Calculated properties

compound & space group & case & functional & remark & result & expt. \\
\hline
triclinic BeCd$_7$SnSi$_7$As$_{12}$P$_4$ & P1, no. 1 & - & B3LYP & - & formation energy -0.20 eV per atom & - \\
tetragonal HgAu$_2$F$_8$ & P4/mcc, no. 124 & - & DFT (r2SCAN) & - & theoretical minimum direct energy gap 2.11 eV; theoretical band gap including spin-orbit coupling 1.97 eV & - \\
CrMnCoSi & F-43m & - & DFT (r2SCAN) & - & solar-weighted absorptance of an optically thick sample 46 %; visible light transmittance of a 10 nm film 16 %; absorptive part ε$_2$ of the interband dielectric function averaged from 800 to 2500 nm 28 & - \\
wurtzite AlAs & P6$_3$mc, no. 186 & O$_{As}$ center, optimal growth conditions for forming the defect & r²SCAN with HSE06 band edges & - & defect formation energy E^f for a mid-gap Fermi level 2.90 eV & - \\
Sc2PtSi3 & Fmmm & - & DFT (r2SCAN) & - & DOS at the Fermi level (SOC included) 0.47 per eV per atom; cohesion energy calculated with SO coupling 5.43 eV per atom & - \\
monoclinic Cu$_3$Ni$_3$Sn$_2$ & Pm, no. 6 & (010) plane strained biaxially by +2.4%, remaining dimensions unchanged & DFT (r2SCAN) & - & mean nearest-neighbor separation 2.613 Å; shortest Cu–neighbor distance in the first coordination shell 2.579 Å; longest Cu–neighbour distance in the first coordination sphere 2.936 Å & - \\
monoclinic PaOBr & C2/m, no. 12 & - & r²SCAN+rVV10 shifted to the HSE06 gap & - & principal refractive index at 589 nm (axis nearly normal to the ab plane) 1.62; index of refraction at 589 nm along a principal axis tilted 31° from b 2.46; n(589 nm) at 30° from the a axis 3.94 & - \\
triclinic Lu$_4$Hf$_3$O$_{12}$ & P-1, no. 2 & Hf$_{i}$ center & hybrid DFT (HSE06) & - & charge-state transition level (3+/4+) referenced to the VBM 4.01 eV; charge-state transition level (3+/4+) under the CBM 2.19 eV; charge-state transition level (2+/3+) referenced to the VBM 4.09 eV; charge-state transition level (2+/3+) under the CBM 2.11 eV; charge-state transition level (+/2+) referenced to the VBM 4.93 eV; charge-state transition level (+/2+) under the CBM 1.27 eV & - \\
monoclinic Ba$_2$PbO$_2$S$_2$ & P2$_1$/m, no. 11 & lattice parameters set to Ba$_2$GeO$_2$S$_2$ values & DFT-PBEsol & - & hole effective mass (harmonic mean over directions) 0.801 m₀ & - \\
cubic Li$_2$AgSb & F-43m, no. 216 & - & DFT (r2SCAN) & - & high-frequency dielectric constant ε$_∞$ 15.4; ionic part of the relative permittivity 12.8; refractive index 3.93; birefringence magnitude 0.000; optical reflectivity at photon energies below E$_g$ 0.353; electronic polarizability α$_e$ 14.3 Å³ per formula unit & - \\
tetragonal Ag$_4$HfSe$_4$ & I-42m, no. 121 & - & hybrid DFT (HSE06) & - & theoretical energy gap 1.85 eV & - \\
rhombohedral LaSc$_2$Pt$_4$Al & R-3m, no. 166 & - & DFT (r2SCAN) & - & electric field gradient V$_{zz}$ at La -1.14 ×10²¹ V/m²; η$_Q$(La) 0.00; magnitude of C$_Q$(La) 5.69 MHz; highest NQR transition frequency for La 1.22 MHz; electric field gradient V$_{zz}$ at Sc 4.03 ×10²¹ V/m²; η$_Q$(Sc) 0.00 & - \\
monoclinic C$_7$H$_8$N$_2$O$_2$ & Cc, no. 9 & - & HSEsol & - & theoretical minimum direct energy gap 2.728 eV & optical gap 2.49 eV (powder, diffuse reflectance) \\
trigonal NiPd$_2$Sb$_6$ & P-31m, no. 162 & - & DFT (r2SCAN) & - & Fermi-level density of states 0.37 per eV per atom & - \\
NaFe4Sb12 & Im-3 & - & DFT (r2SCAN) & - & cell volume per atom 23.1 Å3/atom & - \\
Zr4CoRh5Sn4 & Pm & - & DFT (r2SCAN) & doubtful: the average over energy may be far from the value at the Fermi level itself, and can even change the other way & DOS within ~0.4 eV of E$_F$ 0.419 states/eV per atom & - \\
C11H11Br2N2Sb & P21/m & - & r²SCAN+rVV10 & - & theoretical energy gap 2.12 eV & - \\
tetragonal Ti$_3$Co$_2$Cu & P4/mmm, no. 123 & - & EAM (force field) & without LO-TO splitting & highest Γ-point phonon frequency 270 cm^-1 & - \\
ZrTiRh2Bi2 & Pm & - & hybrid DFT (HSE06) & - & theoretical energy gap 1.29 eV & - \\
monoclinic YBi$_3$S$_6$ & P2$_1$/m, no. 11 & - & r²SCAN+rVV10 & - & elastic modulus c$_{44}$ 12.0 GPa; elastic modulus c$_{55}$ 14.2 GPa; elastic modulus c$_{66}$ 25.2 GPa; elastic modulus c$_{15}$ 3.3 GPa; elastic modulus c$_{25}$ 4.3 GPa; elastic modulus c$_{35}$ -3.1 GPa & - \\
monoclinic Li$_2$TaO$_3$ & C2/m, no. 12 & - & DFT (r2SCAN) & - & energy above the ground-state hull 103 meV/atom; cohesive energy E$_c$ 5.84 eV per atom; crystal density 7.04 g/cm^3; formation energy with SOC -2.563 eV per atom & - \\
monoclinic K$_2$LiLaBr$_6$ & P2$_1$/c, no. 14 & - & r²SCAN+rVV10 & - & magnitude of C$_Q$(Li) 0.016 MHz; highest NQR transition frequency for Li 0.009 MHz; electric field gradient V$_{zz}$ at La 1.32 ×10²¹ V/m²; η$_Q$(La) 0.58; magnitude of C$_Q$(La) 6.58 MHz; highest NQR transition frequency for La 1.36 MHz & - \\
hexagonal close-packed Ru & - & - & DFT (r2SCAN) & - & coefficient of thermal expansion (CTE) in the a direction at 300 K 6.0 ×10⁻⁶ K⁻¹; b-axis CTE at 300 K 6.0 ×10⁻⁶ K⁻¹; linear thermal expansion coefficient along the c axis at 300 K 6.6 ×10⁻⁶ K⁻¹ & linear thermal expansion coefficient 6.7 10⁻⁶/K (hcp, in the basal plane, 300 K), linear thermal expansion coefficient 8.8 10⁻⁶/K (hexagonal, along c, 323 K) \\
FeCrF6 & R-3 & - & r²SCAN+U & - & Curie point T$_c$ 96 K; magnetic transition temperature (MFA) 137 K; Weiss temperature -132 K; magnon band width 24 meV; stiffness constant D in the magnon dispersion E = Dq² 140 meV Å²; exchange stiffness parameter 1.2 pJ/m & - \\